1. PdAg8Au3 [P2/m]: r²SCAN mean imaginary dielectric constant ε₂ due to interband transitions at wavelengths of 800 to 2500 nm 25
2. CsKSiSe2S [C2/m]: HSE06 computed bandgap 3.44 eV
3. Ca2Pt2Ge [Fdd2]: r²SCAN 450 nm reflectance 47 %, 550 nm reflectance 53 %, 633 nm reflectance 54 %, 650 nm reflectance 56 %
4. β-tridymite silica, holes: HSE06 with spin–orbit coupling S (900 K, doping 1e+18 cm⁻³) 841 μV K⁻¹, S (900 K, doping 1e+19 cm⁻³) 643 μV K⁻¹, S (900 K, doping 1e+20 cm⁻³) 444 μV K⁻¹, S (900 K, doping 1e+21 cm⁻³) 245 μV K⁻¹
5. Mn3Co4Ge2 [P-3m1]: r²SCAN lowest zone-center optical phonon frequency (negative if imaginary) 122.0 cm^-1
6. Pu2SOF2 [P-4m2], P-4m2 order with 100% unlike pairs: PBEsol lattice parameter a 4.118 angstrom, c-axis lattice parameter 5.890 angstrom, ρ_calc 9.547 g/cm3, average distance from each atom to its closest neighbor 2.500 angstrom
7. Ti2Pt9Ga [P4/mmm]: r²SCAN N(EF) including spin-orbit coupling 0.37 per eV per atom
8. YIG (Y3Fe5O12) [Ia-3d]: r2SCAN+U elastic stiffness constant C11 269 GPa, elastic stiffness constant C12 113 GPa, elastic stiffness constant C44 75.6 GPa; vs experimental value: C11 268 GPa (298 K, ultrasonic velocities), C12 110.6 GPa (298 K, ultrasonic velocities), C44 76.4 GPa (298 K)
9. TiSnPtS6 [R3], sheet, 3 layers: LDA cleavage energy Ecl 0.29 J/m2
10. PbSnF6 [R-3]: r2SCAN shifted to the HSE06 gap direct optical absorption onset E_onset at 1 μm⁻¹ 6.22 eV, computed offset of the absorption onset above the band gap 0.26 eV, direct optical absorption onset E_onset at 10 μm⁻¹ 6.45 eV, linear absorption coefficient (direct transitions, 589 nm) 0.00 per μm, ideal solar cell efficiency for a 0.5 μm thick absorber with direct absorption only 0.0 %
11. Cu4TiSe4 [I-42m]: r²SCAN computed bandgap 1.42 eV; vs experimental value: Cu4TiSe4 (cubic, sulvanite-related 2x2x2 superstructure, F-43c): band gap 1.15 eV (film, spectroscopic ellipsometry)
12. monolayer BiTeI stacked on monolayer PtSe2: r2SCAN+rVV10 interlayer binding energy 12.3 meV Å⁻², interlayer distance 3.58 angstrom, interfacial dipole step ΔV -0.0633 eV